Gd2S3 [Pnma] by r2SCAN meta-GGA → bulk over shear modulus 2.06, longitudinal sound speed 4.69 km/s, transverse sound speed 2.55 km/s, mean sound speed 2.84 km/s, Debye temperature 301 K, minimum lattice thermal conductivity 0.69 W/(m K)
rhombohedral ZnInPS [R3m] by r2SCAN meta-GGA → bulk over shear modulus 2.13, longitudinal sound speed 5.05 km/s, transverse sound speed 2.72 km/s, mean sound speed 3.03 km/s, Debye temperature 318 K, minimum lattice thermal conductivity 0.72 W/(m K)
tetragonal AuInSe2 (gold indium selenide) [I-42m] by r2SCAN+rVV10 → bulk over shear modulus 3.03, longitudinal sound speed 2.33 km/s, transverse sound speed 1.12 km/s, mean sound speed 1.25 km/s, Debye temperature 123 K, minimum lattice thermal conductivity 0.28 W/(m K)
monoclinic Mo-Ru compound MoRu2 [C2/m] by r2SCAN meta-GGA (remark: metallic, and in good metals electrons carry most of the heat) → bulk over shear modulus 2.08, longitudinal sound speed 6.57 km/s, transverse sound speed 3.55 km/s, mean sound speed 3.97 km/s, Debye temperature 488 K, minimum lattice thermal conductivity 1.3 W/(m K)
rhombohedral Sn4GeTe5 [R-3m] by r2SCAN+rVV10 → bulk over shear modulus 1.38, longitudinal sound speed 3.82 km/s, transverse sound speed 2.32 km/s, mean sound speed 2.57 km/s, Debye temperature 244 K, minimum lattice thermal conductivity 0.48 W/(m K); vs expt.: Sn0.8Ge0.2Te (alloy, NaCl type, Fm-3m): Debye temperature 130 K (powder, effective value for Sn atoms, cubic phase, p-type, Mössbauer recoilless fraction)
Ti5NiGa4 [P4/mmm] by r2SCAN meta-GGA (remark: metallic, and in good metals electrons carry most of the heat) → bulk over shear modulus 1.80, longitudinal sound speed 5.98 km/s, transverse sound speed 3.38 km/s, mean sound speed 3.76 km/s, Debye temperature 453 K, minimum lattice thermal conductivity 1.2 W/(m K)
Ti2PdAl [P4/mmm] by r2SCAN meta-GGA (remark: metallic, and in good metals electrons carry most of the heat) → bulk over shear modulus 2.88, longitudinal sound speed 5.79 km/s, transverse sound speed 2.82 km/s, mean sound speed 3.17 km/s, Debye temperature 377 K, minimum lattice thermal conductivity 1.0 W/(m K)
cubic Yb [Fm-3m] by r2SCAN meta-GGA (remark: metallic, and in good metals electrons carry most of the heat) → bulk over shear modulus 1.84, longitudinal sound speed 2.10 km/s, transverse sound speed 1.18 km/s, mean sound speed 1.31 km/s, Debye temperature 119 K, minimum lattice thermal conductivity 0.23 W/(m K); vs expt.: longitudinal speed of sound 1820 m/s (fcc), transverse speed of sound 1.12 km/s, Debye temperature 120 K (calorimetric)
spiroffite (Mn2Te3O8) by r2SCAN+U → bulk over shear modulus 1.77, longitudinal sound speed 3.91 km/s, transverse sound speed 2.22 km/s, mean sound speed 2.47 km/s, Debye temperature 292 K, minimum lattice thermal conductivity 0.73 W/(m K)
tetragonal Sr2Rh4GaAs3 (strontium rhodium gallium arsenide) [P-4m2] by r2SCAN meta-GGA (remark: metallic, and in good metals electrons carry most of the heat) → bulk over shear modulus 2.71, longitudinal sound speed 4.78 km/s, transverse sound speed 2.38 km/s, mean sound speed 2.67 km/s, Debye temperature 300 K, minimum lattice thermal conductivity 0.76 W/(m K)
tetragonal HfZr2AgN (hafnium zirconium silver nitride) [P4/mmm] by r2SCAN meta-GGA (remark: metallic, and in good metals electrons carry most of the heat) → bulk over shear modulus 1.79, longitudinal sound speed 5.51 km/s, transverse sound speed 3.12 km/s, mean sound speed 3.47 km/s, Debye temperature 397 K, minimum lattice thermal conductivity 0.97 W/(m K)
Ca2CoRhN2 [Pmmm] by r2SCAN meta-GGA (remark: metallic, and in good metals electrons carry most of the heat) → bulk over shear modulus 2.03, longitudinal sound speed 6.20 km/s, transverse sound speed 3.38 km/s, mean sound speed 3.77 km/s, Debye temperature 450 K, minimum lattice thermal conductivity 1.2 W/(m K)
triclinic SrLaMnSnO6 [P1] by r2SCAN+U → bulk over shear modulus 2.05, longitudinal sound speed 6.24 km/s, transverse sound speed 3.39 km/s, mean sound speed 3.78 km/s, Debye temperature 481 K, minimum lattice thermal conductivity 1.3 W/(m K)
calcite-type MnCO3 by r2SCAN+U → bulk over shear modulus 2.33, longitudinal sound speed 6.85 km/s, transverse sound speed 3.57 km/s, mean sound speed 4.00 km/s, Debye temperature 546 K, minimum lattice thermal conductivity 1.6 W/(m K)
orthorhombic Sr-Rh-Al compound SrRhAl4 [Pmma] by r2SCAN meta-GGA (remark: metallic, and in good metals electrons carry most of the heat) → bulk over shear modulus 1.43, longitudinal sound speed 5.54 km/s, transverse sound speed 3.33 km/s, mean sound speed 3.69 km/s, Debye temperature 406 K, minimum lattice thermal conductivity 0.93 W/(m K)
rhombohedral Zn3In2Te6 (zinc indium telluride) [R3] by r2SCAN+rVV10 → bulk over shear modulus 1.92, longitudinal sound speed 3.32 km/s, transverse sound speed 1.84 km/s, mean sound speed 2.05 km/s, Debye temperature 193 K, minimum lattice thermal conductivity 0.39 W/(m K)
tetragonal Tb-Mn-Al compound TbMn4Al8 [I4/mmm] by r2SCAN meta-GGA (remark: metallic, and in good metals electrons carry most of the heat) → bulk over shear modulus 1.16, longitudinal sound speed 6.49 km/s, transverse sound speed 4.11 km/s, mean sound speed 4.52 km/s, Debye temperature 540 K, minimum lattice thermal conductivity 1.3 W/(m K)
tetragonal La-Ru-Zn compound La2RuZn4 [P4/nmm] by r2SCAN meta-GGA (remark: metallic, and in good metals electrons carry most of the heat) → bulk over shear modulus 2.18, longitudinal sound speed 4.23 km/s, transverse sound speed 2.25 km/s, mean sound speed 2.52 km/s, Debye temperature 277 K, minimum lattice thermal conductivity 0.66 W/(m K)
Ti3Mo3B4 [Amm2] by r2SCAN meta-GGA (remark: metallic, and in good metals electrons carry most of the heat) → bulk over shear modulus 1.31, longitudinal sound speed 8.56 km/s, transverse sound speed 5.27 km/s, mean sound speed 5.81 km/s, Debye temperature 771 K, minimum lattice thermal conductivity 2.1 W/(m K)
hexagonal Zr4GeN2S [P-6m2] by r2SCAN meta-GGA (remark: metallic, and in good metals electrons carry most of the heat) → bulk over shear modulus 2.19, longitudinal sound speed 6.45 km/s, transverse sound speed 3.43 km/s, mean sound speed 3.84 km/s, Debye temperature 459 K, minimum lattice thermal conductivity 1.2 W/(m K)
monoclinic Cu-Au-Al compound Cu3Au2Al2 [C2/m] by r2SCAN meta-GGA (remark: metallic, and in good metals electrons carry most of the heat) → bulk over shear modulus 3.18, longitudinal sound speed 4.38 km/s, transverse sound speed 2.06 km/s, mean sound speed 2.32 km/s, Debye temperature 286 K, minimum lattice thermal conductivity 0.81 W/(m K)
hexagonal Gd3(SeO3)4F [P63mc] by r2SCAN meta-GGA → bulk over shear modulus 1.73, longitudinal sound speed 4.31 km/s, transverse sound speed 2.46 km/s, mean sound speed 2.74 km/s, Debye temperature 321 K, minimum lattice thermal conductivity 0.80 W/(m K)
monoclinic Zr-Pd-Cu compound Zr2Pd4Cu3 [C2/m] by r2SCAN meta-GGA (remark: metallic, and in good metals electrons carry most of the heat) → bulk over shear modulus 3.29, longitudinal sound speed 4.89 km/s, transverse sound speed 2.28 km/s, mean sound speed 2.56 km/s, Debye temperature 308 K, minimum lattice thermal conductivity 0.86 W/(m K)
cubic PtGeTe [P213] by r2SCAN meta-GGA → bulk over shear modulus 1.63, longitudinal sound speed 4.58 km/s, transverse sound speed 2.66 km/s, mean sound speed 2.95 km/s, Debye temperature 319 K, minimum lattice thermal conductivity 0.73 W/(m K)
orthorhombic ScZrPt4Si2 (scandium zirconium platinum silicide) [Amm2] by r2SCAN meta-GGA (remark: metallic, and in good metals electrons carry most of the heat) → bulk over shear modulus 2.35, longitudinal sound speed 5.02 km/s, transverse sound speed 2.62 km/s, mean sound speed 2.93 km/s, Debye temperature 346 K, minimum lattice thermal conductivity 0.90 W/(m K)
tetragonal Ba2Sr2Sb2O [I4/mmm] by r2SCAN+rVV10 → bulk over shear modulus 1.56, longitudinal sound speed 3.94 km/s, transverse sound speed 2.32 km/s, mean sound speed 2.57 km/s, Debye temperature 239 K, minimum lattice thermal conductivity 0.47 W/(m K)
monoclinic LaCoAsO6 [C2] by r2SCAN+U → bulk over shear modulus 2.52, longitudinal sound speed 6.68 km/s, transverse sound speed 3.40 km/s, mean sound speed 3.81 km/s, Debye temperature 495 K, minimum lattice thermal conductivity 1.4 W/(m K)
monoclinic MnTiTe4 (manganese titanium telluride) [C2/m] by r2SCAN+rVV10 (remark: metallic, and in good metals electrons carry most of the heat) → bulk over shear modulus 2.03, longitudinal sound speed 2.96 km/s, transverse sound speed 1.62 km/s, mean sound speed 1.80 km/s, Debye temperature 179 K, minimum lattice thermal conductivity 0.38 W/(m K)
tetragonal Mg2MnO4 (magnesium manganese oxide) [P4122] by r2SCAN+U → bulk over shear modulus 2.08, longitudinal sound speed 8.38 km/s, transverse sound speed 4.54 km/s, mean sound speed 5.07 km/s, Debye temperature 694 K, minimum lattice thermal conductivity 2.1 W/(m K)
Sr3YMg4 [P4/mmm] by r2SCAN meta-GGA (remark: metallic, and in good metals electrons carry most of the heat) → bulk over shear modulus 1.63, longitudinal sound speed 4.06 km/s, transverse sound speed 2.36 km/s, mean sound speed 2.61 km/s, Debye temperature 239 K, minimum lattice thermal conductivity 0.46 W/(m K)
hexagonal Ba5Nb3O3F20 [P63/m] by r2SCAN meta-GGA → bulk over shear modulus 2.27, longitudinal sound speed 4.19 km/s, transverse sound speed 2.21 km/s, mean sound speed 2.47 km/s, Debye temperature 295 K, minimum lattice thermal conductivity 0.77 W/(m K)
rhombohedral TaBS [R-3m] by r2SCAN+rVV10 (remark: metallic, and in good metals electrons carry most of the heat) → bulk over shear modulus 1.57, longitudinal sound speed 4.21 km/s, transverse sound speed 2.47 km/s, mean sound speed 2.74 km/s, Debye temperature 339 K, minimum lattice thermal conductivity 0.88 W/(m K)